Computed values

| formula | space group | system | method | result | experiment |
|---|---|---|---|---|---|
| Na2Te2 | P63/mmc | - | r²SCAN+rVV10 | density 4.00 g/cm³; energy above competing phases 18 meV/atom; cohesive energy 2.65 eV/atom | - |
| TcAl4ZnS8 | No. 8 | - | r²SCAN+rVV10 | density 3.56 g/cm³; energy above competing phases 41 meV/atom; cohesive energy 4.52 eV/atom | - |
| γ2′-CdAu | - | - | AM05 | density of states within about 0.4 eV of the Fermi level 0.252 states/eV per atom | - |
| bismuth ferrite | No. 198 | - | PBE+U | net moment 0.00 μB per atom | BiFeO3 (perovskite): saturation moment per atom 0.01 μB (in a saturating field, 5 K, weak ferromagnetism of canted antiferromagnet, epitaxial film, SQUID magnetometry) |
| KCs2SbCl6 | No. 225 | - | r²SCAN+rVV10 | density 3.10 g/cm³; energy above competing phases 25 meV/atom; cohesive energy 3.18 eV/atom | - |
| lithium borohydride | No. 36 | - | PBE | density 0.69 g/cm³; energy above competing phases 19 meV/atom; cohesive energy 3.14 eV/atom | LiBH4 (Pnma): density 660 kg/m³ (298 K) |
| cubic boron arsenide | No. 216 | pressurized to 3 GPa | LDA | mean electron mass 0.29 electron masses | - |
| Cu3Sc2KP4 | No. 156 | - | r²SCAN+rVV10 | net moment 0.00 μB per atom | - |
| GeBi2Te4 | No. 166 | 2D sheet, 2 ML | rev-vdW-DF2 | cleavage energy 0.33 J/m² | - |
| Bi2CdSr | No. 139 | - | PBE | density 8.02 g/cm³; energy above competing phases -14 meV/atom; cohesive energy 2.34 eV/atom; states at Fermi level 0.28 per eV per atom | density 8.35 g/cm³ (SrZnBi2 type, single crystal, X-ray density, X-ray diffraction) |
| CrVH2 | No. 166 | without spin polarization | r²SCAN | density 6.17 g/cm³; cohesive energy 3.21 eV/atom; states at Fermi level 0.78 per eV per atom | - |
| L12 Al3Lu | - | - | LDA | volume 17.3 Å³ per atom | - |
| Rb2AgAuH6 | I4/mmm | - | HSE06 | computed band gap 2.85 eV | - |
| alpha-Sn | Fd-3m | +1.2% biaxial strain in the (111) plane | SevenNet-l3i5 (machine-learned potential) | volume 37.1 Å³ per atom | unstrained Sn (Fd-3m): volume 34.19 Å³/atom (diffraction) |
| BaMgBO3F | No. 188 | - | HSE06 | computed least direct gap 6.11 eV; density 4.20 g/cm³; energy above competing phases 2 meV/atom | - |
| ZnHgSe2 | P3m1 | - | PBE | lowest optical phonon at the zone centre (negative if imaginary) 32.00 cm⁻¹ | - |